DFT results

With HSE06, we obtain for cubic GeSb₁₂O₂₀ in #197 a theoretical minimum direct band gap of 3.76 eV and a bandgap calculated with spin–orbit coupling (SOC) of 3.30 eV.
With HSE06, we obtain for monoclinic OsPPo in #14 a theoretical minimum direct band gap of 1.57 eV and a bandgap calculated with spin–orbit coupling (SOC) of 1.18 eV.
Calculations on V6O7F5 in C2 with HSE06 yield a theoretical minimum direct band gap of 0.94 eV.
With HSE06, we obtain for trigonal Na₆Po₂O in #164 a theoretical minimum direct band gap of 1.60 eV, a bandgap calculated with spin–orbit coupling (SOC) of 0.94 eV and a theoretical min. direct gap (incl. SOC) of 0.94 eV.
With HSE06, we obtain for Tl4TiS4 in P21/c a theoretical minimum direct band gap of 2.97 eV, a bandgap calculated with spin–orbit coupling (SOC) of 2.72 eV and a theoretical min. direct gap (incl. SOC) of 2.76 eV.
With HSE06, we obtain for monoclinic Ag₃PtBr₆F₂ in #12 a theoretical minimum direct band gap of 0.05 eV.
Calculations on monoclinic Rb₂NaPaS₄ in #10 with HSE06 yield a theoretical minimum direct band gap of 2.90 eV, a bandgap calculated with spin–orbit coupling (SOC) of 2.60 eV and a theoretical min. direct gap (incl. SOC) of 2.69 eV.
Calculations on tetragonal YbClF in #129 with HSE06 yield a theoretical minimum direct band gap of 3.25 eV, a bandgap calculated with spin–orbit coupling (SOC) of 2.61 eV and a theoretical min. direct gap (incl. SOC) of 2.61 eV.
With HSE06, we obtain for rhombohedral ordered Cd₀.₅Zn₀.₅Se in #160 a theoretical minimum direct band gap of 1.73 eV, a bandgap calculated with spin–orbit coupling (SOC) of 1.59 eV and a theoretical min. direct gap (incl. SOC) of 1.59 eV. In experiments on Cd0.5Zn0.5Se (alloy, F-43m), the band gap is 2.1 eV (experimental value quoted from Adachi's 2009 compilation).
Calculations on BePo in F-43m with HSE06+D3 yield a theoretical minimum direct band gap of 2.87 eV, a bandgap calculated with spin–orbit coupling (SOC) of 1.22 eV, a ρ of 7.67 g cm⁻³ and an energy relative to competing phases of -86 meV per atom. Measurements on it find a density of 7.3 g/cm³ (sphalerite).
Calculations on orthorhombic NaAl₅Ti₂O₁₂ in #32 with HSE06 yield a theoretical minimum direct band gap of 4.21 eV, a ρ of 3.64 g cm⁻³ and an energy relative to competing phases of 33 meV per atom. In experiments on NaAl5Ti2O12 (Pbam), the density is 3.6 g/cm³ (single crystal, X-ray density, Weissenberg X-ray diffraction).
With HSE06, we obtain for cubic (NH₄)₂PtBr₆ in #225 a theoretical minimum direct band gap of 1.97 eV, a bandgap calculated with spin–orbit coupling (SOC) of 1.91 eV and a theoretical min. direct gap (incl. SOC) of 2.01 eV.
Calculations on monoclinic ScSeO₄ in #7 with r2SCAN yield a theoretical minimum direct band gap of 3.83 eV.
With HSE06, we obtain for BiHfNbO6 in P42nm a theoretical minimum direct band gap of 3.47 eV, a bandgap calculated with spin–orbit coupling (SOC) of 3.26 eV and a theoretical min. direct gap (incl. SOC) of 3.31 eV.
With HSE06, we obtain for rhombohedral ordered GeSe₀.₈S₀.₂ in #160 a theoretical minimum direct band gap of 0.71 eV.
With HSE06, we obtain for triclinic C₂₆H₄₀FeN₂O₂ in #2 a theoretical minimum direct band gap of 5.02 eV and a bandgap calculated with spin–orbit coupling (SOC) of 4.99 eV.
With HSE06, we obtain for triclinic C₁₂H₁₀F₃N₃O in #2 a theoretical minimum direct band gap of 4.73 eV and a bandgap calculated with spin–orbit coupling (SOC) of 4.74 eV.
With HSE06, we obtain for monoclinic Li₄Ni₃Mn₅O₁₆ in #10 a theoretical minimum direct band gap of 2.10 eV, a ρ of 4.56 g cm⁻³ and an energy relative to competing phases of 26 meV per atom.
Calculations on Sr7Mn4O15 in P21/c with r²SCAN+U yield a theoretical minimum direct band gap of 2.70 eV.
With B3LYP, we obtain for monoclinic Cs₃Nb₂AsSe₁₁ in #9 (lattice parameters and atomic positions from r2SCAN+rVV10) a theoretical minimum direct band gap of 2.45 eV.
With HSE06, we obtain for monoclinic NpP₂O₆F₂ in #12 a theoretical minimum direct band gap of 3.75 eV.
With r²SCAN+U, we obtain for orthorhombic vanadium(III) oxyfluoride in #62 a theoretical minimum direct band gap of 1.66 eV.
With HSEsol, we obtain for orthorhombic indium titanate in #62 a theoretical minimum direct band gap of 3.85 eV, a ρ of 6.43 g cm⁻³ and an energy relative to competing phases of 6 meV per atom. Experiment gives In2TiO5 (Pnma) a density of 6.25 g/cm³ (measured density).
With HSE06, we obtain for monoclinic C₄H₆N₂O in #15 a theoretical minimum direct band gap of 5.76 eV and a bandgap calculated with spin–orbit coupling (SOC) of 5.76 eV.